We ran MS-B86bl on PtMn$_3$N [#115] and found that its volume is 12.1 Å³ per atom. Experimentally, PtMn3N (Pm-3m) has a volume of 12.53 Å³/atom (diffraction).
When Ti$_2$ZrTe [#63] is calculated with r2SCAN meta-GGA, the volume is 19.9 Å³ per atom.
We ran r2SCAN meta-GGA on WAlO$_4$ [#12] and found that its volume is 9.9 Å³ per atom. In the lab, WAlO4 (C2/m) shows a volume of 9.78 Å³/atom (diffraction).
When VCo$_2$Te$_3$ [#11] is calculated with r2SCAN+rVV10, the volume is 22.6 Å³ per atom.